{"compound": "Y3Pd20Si6", "space_group": "Fm-3m", "method": "DFT (r2SCAN)", "net magnetic moment [μB/atom]": 0.00}
{"compound": "orthorhombic LiBi3O4Br2", "space_group": "Amm2", "method": "optB86b-vdW", "net magnetic moment [μB/atom]": 0.00}
{"compound": "A15 V3Ir", "method": "DFT (r2SCAN)", "density [g/cm³]": 10.65, "cohesive energy [eV/atom]": 5.85, "states at Fermi level [per eV per atom]": 0.45}
{"compound": "trigonal ScInGaN3 (scandium indium gallium nitride)", "space_group": "P3m1", "method": "GW (G0W0@PBE)", "calculated smallest direct gap [eV]": 2.543}
{"compound": "K2Pd3O4", "space_group": "Fmmm", "method": "DFT (r2SCAN)", "volume [Å³/atom]": 16.8}
{"compound": "Pd4Se", "space_group": "P-421c", "method": "DFT (PBE)", "volume [Å³/atom]": 16.2}
{"compound": "hexagonal Ba6AgInN2 (barium silver indium nitride)", "space_group": "P-6m2", "method": "DFT (r2SCAN)", "spin polarisation of the current, negative for the minority spin [%]": 0.0, "lowest plasma frequency of any direction [eV]": 1.15, "highest plasma frequency of any direction [eV]": 2.28, "resistivity times mean free path [10⁻¹⁶ Ω m²]": 38.3, "resistivity times mean free path, along the best axis [10⁻¹⁶ Ω m²]": 29.8, "resistivity times mean free path, along the worst axis [10⁻¹⁶ Ω m²]": 88.5}
{"compound": "ZrTiN2", "space_group": "R-3m", "system": "at 20 GPa", "method": "DFT (PBE)", "change in volume [%]": -6.579}
{"compound": "orthorhombic LiDyTi2O6 (lithium dysprosium titanium oxide)", "space_group": "Pmn21", "method": "DFT (r2SCAN)", "density [g/cm³]": 5.58}
{"compound": "orthorhombic BeCN2", "space_group": "Cmc21", "method": "DFT (r2SCAN)", "volume [Å³/atom]": 7.5}
{"compound": "monoclinic Co3F8 (cobalt fluoride)", "space_group": "C2/m", "method": "r2SCAN+U", "largest atomic moment [μB]": 3.07, "magnetisation [T]": 0.44, "lead of parallel spins over the best other order [meV per magnetic atom]": -43}
{"compound": "cubic Rb2ReCl6 (rubidium rhenium chloride)", "space_group": "Fm-3m", "method": "r2SCAN+rVV10", "formation energy [eV/atom]": -1.68}
{"compound": "rhombohedral Mn2TiTaO6 (manganese titanium tantalum oxide)", "space_group": "R3", "method": "DFT (r2SCAN)", "net magnetic moment [μB/atom]": 0.00}
{"compound": "LiGeI3", "space_group": "R3c", "method": "r2SCAN+rVV10", "density [g/cm³]": 4.74, "energy above competing phases [meV/atom]": 36, "cohesive energy [eV/atom]": 2.70}
{"compound": "NaW2O2Br6", "space_group": "Immm", "method": "r2SCAN, for the best-conducting or the mean polarisation", "photon energy at which transitions between bands give an ε2 of 1 for the best-conducting or the mean polarisation [eV]": 1.81, "energy of the lowest plasmon for the best-conducting or the mean polarisation [eV]": 1.24}
{"compound": "cubic LiH (lithium hydride)", "space_group": "Fm-3m", "experiment": "volume 8.16 Å³/atom (diffraction)", "method": "DFT (r2SCAN)", "volume [Å³/atom]": 8.2}
{"compound": "orthorhombic Hg2CdIn intermetallic", "space_group": "C222", "method": "DFT (r2SCAN)", "density [g/cm³]": 10.35, "energy above competing phases [meV/atom]": 22, "cohesive energy [eV/atom]": 1.09, "states at Fermi level [per eV per atom]": 0.326}
{"compound": "SrBeO2", "space_group": "Cmce", "method": "DFT (r2SCAN)", "electronic permittivity by r2SCAN": 3.37}
{"compound": "tetragonal Pb2AcF7 (lead actinium fluoride)", "space_group": "I4/mmm", "method": "r2SCAN+rVV10", "net magnetic moment [μB/atom]": 0.00}
{"compound": "orthorhombic CaTmNiGe3 (calcium thulium nickel germanide)", "space_group": "Cmmm", "method": "DFT (r2SCAN)", "density [g/cm³]": 6.79, "energy above competing phases [meV/atom]": 28, "states at Fermi level [per eV per atom]": 0.33}
{"compound": "CdI2-type palladium ditelluride", "system": "under 0.5 GPa pressure", "experiment": "PdTe2 (trigonal layered CdI2-type, P-3m1): bulk modulus 59 GPa (powder, 300 K, high-pressure XRD)", "method": "DFT (PBEsol)", "bulk modulus [GPa]": 73}
{"compound": "orthorhombic ordered Sn0.5Si0.5O2", "space_group": "Cmcm", "method": "hybrid DFT (HSE06)", "formation energy [eV/atom]": -2.18}
{"compound": "Fr2KYCl6", "space_group": "I4/m", "method": "r2SCAN+rVV10", "density [g/cm³]": 3.82}
{"compound": "trigonal CeInGaH (cerium indium gallium hydride)", "space_group": "P3m1", "method": "DFT (r2SCAN)", "volume [Å³/atom]": 19.8}